Computed values

We ran r2SCAN on Bi2F8Hg (space group R-3m, No. 166) and found that its density is 8.68 g/cm³, its energy relative to competing phases is 34 meV atom⁻¹ and its cohesive energy Ec is 3.40 eV atom⁻¹.

We ran PBEsol on MoRh2Tc (space group I-4m2, No. 119) and found that its theoretical E_gap is 0.00 eV.

When BaO8Re2 (space group I-4, No. 82) is calculated with r2SCAN, the average volume per atom is 18.4 Å^3/atom.

We ran r2SCAN linear response on MnNiS2 (space group R-3m, No. 166) (transition: Curie) and found that its magnon band width W_mag (linear-response method) is 197 meV and its magnon stiffness (linear response) is 759 meV Å².

When As2BeSi2 (space group I-4m2, No. 119) is calculated with PBEsol, at 300 K with vibrations, the PBEsol volume at 300 K including vibrational effects is 19.13 Å^3/atom.

We ran r2SCAN, for the best-conducting or the mean polarisation on Ba2NbO5STi (space group P4mm, No. 99) (wavelength: 633, thickness: 10) and found that its lowest plasmon energy (best-conducting or mean polarization) is 1.25 eV.

When a 2D sheet of ordered Mo0.5W0.5Te2 (space group C2/m, No. 12) (1 ML) is calculated with r2SCAN+rVV10, the cleaving energy is 0.37 J/m2.

We ran rSCAN on ordered Sn0.5Ge0.5S0.5Se0.5 (space group R3m, No. 160) ((0001) biaxial strain, ε = +3%) and found that its strain energy is 10.06 meV atom⁻¹ and its mean in-plane stress σ∥ (positive = tensile) is 2.245 GPa.

When gray tin (Sn) (at 4 gigapascals) is calculated with PET-OMat-S (machine-learned potential) (remark: without LO-TO splitting), the highest phonon wavenumber at q = 0 (without LO–TO splitting) is 200 cm^-1. Measurements on Sn (alpha (diamond cubic), Fd-3m) find a highest zone-centre phonon of 196.7 cm⁻¹ (film, 300 K, Raman mapping).

When GaN4Sc2Y (space group Cmmm, No. 65) is calculated with PET-OMAD-S+D3(BJ) (machine-learned potential), the lowest Γ-point phonon frequency excluding acoustic modes (imaginary reported as negative) is 88.75 cm^-1.

When PdSSe (space group P2_1/c, No. 14) ((010) biaxial strain, ε = -2.4%) is calculated with PBEsol, the d_max from Pd to its first coordination shell is 2.419 Å and the strain perpendicular to the (010) plane is 5.205 %.

When RbNaCdSe2 (space group P3m1) is calculated with r2SCAN, the magnetization M is 0.00 μ_B/atom.

When Mo3N4Ru (space group P-6m2, No. 187) is calculated with PBE, the electronic density of states near the Fermi level (within about 0.2 eV) is 0.530 states/eV per atom.

We ran HSEsol on NaAg2Sb (space group Fm-3m) and found that its theoretical E_gap is 0.00 eV.

When CsFeTe2 (space group I-4m2, No. 119) is calculated with r2SCAN+rVV10, the maximum local moment m_max is 3.43 μB and the μ0M is 0.00 T.

We ran PBE on CrISe (space group I4_1md, No. 109) and found that its E_form is -0.44 eV atom⁻¹.